Formula  Symmetry  System  Method  Remark  ω_max(Γ) [1/cm]  expt.
rock-salt NaCl  Fm-3m  -0.75% biaxial strain in the (001) plane  SevenNet-0+D3(BJ) (machine-learned potential)  without LO-TO splitting  179  NaCl (Fm-3m): highest zone-centre phonon 164 cm⁻¹ (film, far-infrared transmission)